DFT results

In experiments on CdS (F-43m), the band gap is 2.41 eV (cubic). zinc blende CdS was studied in PBEsol, where its theoretical minimum vertical gap between the valence and conduction bands equals 1.01 eV.

Ca3OsO6 (P21/c) was studied in HSE06, where its theoretical minimum vertical gap between the valence and conduction bands equals 1.45 eV.

Within HSE06, BiGa2RuO8 (Cmmm) is found to have a theoretical minimum vertical gap between the valence and conduction bands of 1.44 eV.

Within HSE06, double perovskite Ba2LuSbO6 is found to have a theoretical minimum vertical gap between the valence and conduction bands of 5.41 eV, a theoretical band gap including spin-orbit coupling of 5.41 eV and a theoretical smallest same-k valence-to-conduction gap with SOC of 5.41 eV.

Mn2WO5 (C2/c) was studied in r²SCAN+U, where its theoretical minimum vertical gap between the valence and conduction bands equals 1.88 eV and its theoretical band gap including spin-orbit coupling equals 1.81 eV.

C12H21CuN2Si (P-1, #2) was studied in HSE06, where its theoretical minimum vertical gap between the valence and conduction bands equals 4.29 eV and its theoretical band gap including spin-orbit coupling equals 4.28 eV.

Ac1 H6 Na1 Ru1 (P3m1, #156) was studied in r2SCAN, where its theoretical minimum vertical gap between the valence and conduction bands equals 1.60 eV and its theoretical band gap including spin-orbit coupling equals 1.57 eV.

Ba2 O6 W1 Zn1 (Fm-3m, #225) was studied in revPBE, where its theoretical minimum vertical gap between the valence and conduction bands equals 3.10 eV.

Within r²SCAN+rVV10, ordered Rb0.5Li0.5SbSe2 (Cmcm, #63) is found to have a theoretical minimum vertical gap between the valence and conduction bands of 0.36 eV and a theoretical band gap including spin-orbit coupling of 0.19 eV.

In the lab, Sr3V2O8 (R-3m) shows an optical gap of 3.75 eV (powder, diffuse reflectance edge) and a band gap of 3.45 eV (powder, 295 K, UV-visible diffuse reflectance). palmierite-type Sr3V2O8 was studied in HSE06, where its theoretical minimum vertical gap between the valence and conduction bands equals 5.47 eV and its theoretical band gap including spin-orbit coupling equals 5.29 eV.

Within r²SCAN+rVV10, Li2BaGeTeS3 (Cm) is found to have a theoretical minimum vertical gap between the valence and conduction bands of 1.80 eV and a theoretical band gap including spin-orbit coupling of 1.77 eV.

Within HSE06, K1 La1 S4 U1 (Imma, #74) is found to have a theoretical minimum vertical gap between the valence and conduction bands of 2.56 eV.